Computed values

According to DFT (r2SCAN), PaCo2SiC (Cmcm) has a hull distance of 31 meV per atom, a cohesion energy of 6.11 eV atom⁻¹, a total DOS at the Fermi energy of 0.61 per eV per atom, a γ_band of 7.15 mJ/(mol K²), a mass density of 9.86 g cm⁻³ and a formation energy E_f calculated with spin–orbit coupling (SOC) of -0.502 eV atom⁻¹.
According to PBEsol+DMFT, Nb2Co2In (No. 127) has a Sommerfeld coefficient γ of 12.640 mJ/(mol K²).
At the DFT (r2SCAN) level, PrCuAl3 (No. 107) shows an entropy of lattice vibrations at 50 K of 10.5 J/(mol K), an entropy of lattice vibrations at 100 K of 41.5 J/(mol K), an entropy of lattice vibrations at 200 K of 100.5 J/(mol K), an entropy of lattice vibrations at 298 K of 144.0 J/(mol K), an entropy of lattice vibrations at 600 K of 226.5 J/(mol K) and an entropy of lattice vibrations at 1000 K of 289.5 J/(mol K).
According to r2SCAN+rVV10, quasi-harmonic to first order, at constant pressure, with the electrons' part, if any, Bi2O(SeO3)(SeO4) (C2/c) has a CP (r²SCAN, T = 300 K) of 238 J/(mol K).
At the self-consistent phonons (a learned potential corrected by r2SCAN, on DFT's structure as the potential relaxed it when warm) level, Ti3Rh2In3 (No. 189) (temperature: 300) shows a vibrational entropy at room temperature from SCPH with an r2SCAN-corrected machine-learning potential of 276.8 J/(mol K), a minimum T with no imaginary phonon modes (SCPH + r²SCAN-corrected MLIP) of 0.0 K and an anharmonicity measure σ^A at room temperature without zero-point motion (SCPH, r2SCAN-corrected potential) of 0.18.
At the DFT-PBEsol level, MgSO4 (Pmn21) shows a lowest optical phonon frequency at Γ (imaginary shown as negative) of 160.8 cm^-1, a coefficient of linear expansion at room temperature averaged over the three principal axes of 11.44 ppm/K, a mode-averaged Grüneisen parameter at room temperature of 1.075, a constant-pressure heat capacity at room temperature of 97.98 J/(mol K) and a third-law entropy at 298.15 K of 91.26 J/(mol K). In the lab, MgSO4 (Cmcm) shows a linear thermal expansion coefficient of 12.5 10⁻⁶/K (300 K, neutron powder diffraction). In the lab, MgSO4 (orthorhombic) shows a standard entropy of 91.6 J/(mol K) (298 K). In the lab, MgSO4 (phase not stated) shows a heat capacity of 23.06 cal/(mol K) (298 K).
At the r2SCAN, harmonic level, CaPd5 (No. 191) shows an upper edge divided by lower edge of the lowest-frequency gap in the r2SCAN phonon spectrum (set to 1 without a gap) of 1, a zero-point energy EZP from r2SCAN phonons of 25.4 meV per atom and a vibrational contribution to the entropy at 298 K using the r²SCAN functional of 232.8 J/(mol K).
At the DFT (r2SCAN) level, PdPtCu4 (No. 216) shows a hull distance of 74 meV per atom, a cohesion energy of 4.30 eV atom⁻¹, a total DOS at the Fermi energy of 0.31 per eV per atom, a γ_band of 4.32 mJ/(mol K²), a mass density of 12.2 g cm⁻³ and a formation energy E_f calculated with spin–orbit coupling (SOC) of -0.066 eV atom⁻¹.
At the PBEsol+DMFT level, PdAgC2 (No. 166) shows a Sommerfeld coefficient γ of 4.876 mJ/(mol K²).
According to DFT (r2SCAN), MgGaSn (No. 107) has a hull distance of 182 meV per atom, a cohesion energy of 2.56 eV atom⁻¹, a total DOS at the Fermi energy of 0.41 per eV per atom, a γ_band of 2.91 mJ/(mol K²), a mass density of 5.42 g cm⁻³ and a formation energy E_f calculated with spin–orbit coupling (SOC) of 0.041 eV atom⁻¹.
At the DFT (r2SCAN) level, Au4Al alloyed with Zn at 6 of 16 Au positions shows a relative formation volume of -0.905 %, a formation enthalpy of -0.248 eV/atom and an energy relative to competing phases of 0.047 eV/atom.
According to DFT (r2SCAN), Y2AgC (No. 11) has a hull distance of 57 meV per atom, a cohesion energy of 5.01 eV atom⁻¹, a total DOS at the Fermi energy of 0.50 per eV per atom, a γ_band of 4.72 mJ/(mol K²) and a mass density of 5.83 g cm⁻³.
According to DFT (r2SCAN), HfRh4Zn2Ge (No. 123) has a hull distance of 0.0 meV per atom, a cohesion energy of 5.12 eV atom⁻¹, a total DOS at the Fermi energy of 0.20 per eV per atom, a γ_band of 3.76 mJ/(mol K²), a mass density of 11.58 g cm⁻³ and a formation energy E_f calculated with spin–orbit coupling (SOC) of -0.749 eV atom⁻¹.
At the DFT (r2SCAN) level, CaY12Ni6 (No. 204) shows a hull distance of 54 meV per atom, a cohesion energy of 4.37 eV atom⁻¹, a total DOS at the Fermi energy of 0.93 per eV per atom, a γ_band of 41.6 mJ/(mol K²) and a mass density of 4.93 g cm⁻³.
According to PBEsol+DMFT, the (001) surface of Hf6Fe5Co (No. 71) (slab thickness = 6.6 Å) has a Sommerfeld coefficient γ of 62.80 mJ/(mol K²).
According to r2SCAN, harmonic, Tl3InSb2Te2Se4 (No. 164) has an upper edge divided by lower edge of the lowest-frequency gap in the r2SCAN phonon spectrum (set to 1 without a gap) of 1, a zero-point energy EZP from r2SCAN phonons of 15.3 meV per atom and a vibrational contribution to the entropy at 298 K using the r²SCAN functional of 617 J/(mol K).
According to PBEsol+DMFT, MoRu4Co3 (No. 35) has a Sommerfeld coefficient γ of 36.592 mJ/(mol K²).
At the DFT (r2SCAN) level, Ba2MgGa4Al3 (No. 115) shows a hull distance of 12 meV per atom, a cohesion energy of 3.21 eV atom⁻¹, a total DOS at the Fermi energy of 0.31 per eV per atom, a γ_band of 7.4 mJ/(mol K²) and a mass density of 4.68 g cm⁻³.
At the DFT (r2SCAN) level, Ti3NbGa (P21/m) shows a hull distance of 72 meV per atom, a cohesion energy of 4.88 eV atom⁻¹, a total DOS at the Fermi energy of 0.89 per eV per atom, a γ_band of 10.50 mJ/(mol K²) and a mass density of 6.02 g cm⁻³.
According to DFT-PBEsol, AgAlSeTe (I212121) has a lowest optical phonon frequency at Γ (imaginary shown as negative) of 23.88 cm^-1, a coefficient of linear expansion at room temperature averaged over the three principal axes of 4.711 ppm/K, a mode-averaged Grüneisen parameter at room temperature of 0.527, a constant-pressure heat capacity at room temperature of 93.80 J/(mol K) and a third-law entropy at 298.15 K of 160.44 J/(mol K).
At the a learned potential, harmonic, on a structure that the potential relaxed and DFT didn't level, Sc2InP (No. 194) (at: M) shows an upper edge divided by lower edge of the lowest-frequency gap in the phonon spectrum computed with a machine-learning force field (1 without a gap) of 1.05, a zero-point vibrational energy (ZPVE) from a machine-learning interatomic potential of 37.2 meV per atom, a vibrational entropy at 298 K from a machine-learning potential of 126.8 J/(mol K) and a ML-potential lowest phonon wavenumber at q = M (negative for an imaginary mode) of 20 cm^-1.
At the DFT-PBEsol level, Ga3AsSb2 (No. 156) shows a lowest optical phonon frequency at Γ (imaginary shown as negative) of 40.48 cm^-1, a coefficient of linear expansion at room temperature averaged over the three principal axes of 7.001 ppm/K, a mode-averaged Grüneisen parameter at room temperature of 0.797, a constant-pressure heat capacity at room temperature of 142.92 J/(mol K) and a third-law entropy at 298.15 K of 221.88 J/(mol K).
According to PBEsol+DMFT, a (10-10)-oriented slab of iron diboride (FeB2) (approximately 10 Å thick, with Ru on the outermost Fe sites) has a Sommerfeld coefficient γ of 3.087 mJ/(mol K²).
According to DFT-PBEsol, copper indium disulfide (CuInS2) (No. 160) has a third-law entropy at 298.15 K of 134.64 J/(mol K).